Crystal & Space group & Method & Remark & Result & measured \\
\hline
CaBi$_{2}$O$_{5}$ & Cmcm & DFT-r2SCAN & - & ρ 6.56 g/cc & - \\
LaNiSn & Pnma & DFT-r2SCAN & - & unscreened Drude plasma energy 2.66 eV; smallest eigenvalue of the unscreened plasma frequency tensor 2.23 eV; lowest bulk plasmon energy 13.21 eV; opaque-surface solar absorptance α$_{sol}$ 49 %; visible transmittance T$_{vis}$ at a film thickness of 10 nm 26 %; width of the hyperbolic region 0.00 eV & - \\
Ba3InGaSi2 & Imm2 & DFT-r2SCAN & - & reflectance at a wavelength of 450 nm 44 %; reflectance at a wavelength of 550 nm 41 %; reflectance at a wavelength of 633 nm 41 %; reflectance at a wavelength of 650 nm 41 % & - \\
MgCd$_{2}$Ge$_{3}$As$_{6}$ & C2 & MS1 & doubtful: it includes the strain energy of another functional's geometry & formation enthalpy -0.1 eV per atom & - \\
wurtzstannite Cu$_{2}$ZnSnS$_{4}$ & - & DFT-r2SCAN & - & optical dielectric constant 8.80; ionic dielectric constant ε$_{ion}$ 2.32; refr. index 2.97; birefringence 0.175; sub-gap reflectivity R 0.246; electronic polarisability 27.4 Å³ per formula unit & Cu2ZnSnS4 (I-4): refractive index 2.694 (at 1549.8 nm, 300 K, spectroscopic ellipsometry); Cu2ZnSnS4 (I-4): electronic permittivity 7 (room-temperature ellipsometry) \\
RbBiS$_{2}$ & R3m & DFT-HSE06 & - & computed E$_{g}$^dir 2.411 eV & - \\
Hf$_{3}$VCo$_{4}$ & P4/mmm & HISS & - & net spin moment 0.6 Bohr magnetons per atom & - \\
BiMnO3 & Pnma & r2SCAN+U & - & pressure coefficient of the band gap dE_g/dP -41.8 meV/GPa; computed volume deformation potential of the band gap a$_{V}$ 6.22 eV; computed dE_g^dir/d ln V 6.11 eV; d ln M/d ln V 0.23; K 149 GPa & - \\